First-principles data

[DD-r2SCANH] chalcopyrite magnesium silicon phosphide: computed electronic band gap = 2.21 eV [experiment: band gap = 2.34 eV (chalcopyrite, UV-vis-NIR transmittance)]
[GGA-PBEsol] MgZn2O3 [I-4m2], +4.5% uniaxial strain along [001], other dimensions held: average nearest-neighbor distance ⟨d_NN⟩ = 1.999 Å, smallest first-neighbour distance of oxygen = 1.997 Å, maximum distance from O to its first-shell neighbors = 2.006 Å
[r²SCAN] Ra3FeO5 [Ibam], metal: Li, role: cathode: mean discharge potential against lithium with a lower cut-off of 1.5 V = 1.61 V, lithium storage capacity with a lower cutoff voltage of 1.5 V = 33 mAh/g, volumetric change when discharged against lithium to a 1.5 V cut-off = 4 %
[GGA-PBEsol] SrGaGeH [P3m1]: second-order elastic constant C33 = 65.31 GPa, second-order elastic constant C44 = 42.19 GPa, Poisson's ratio (Voigt–Reuss–Hill average) = 0.180, polycrystalline longitudinal elastic wave velocity v_l = 4.591 km s⁻¹, S-wave velocity of the polycrystalline material = 2.869 km s⁻¹, Debye temperature derived from elastic moduli = 355.4 K